For phosphorus, the electron affinity is 72 kJ/mol. In the gas phase, sulfur has an electron affinity of 200 kJ/mol as a free atom.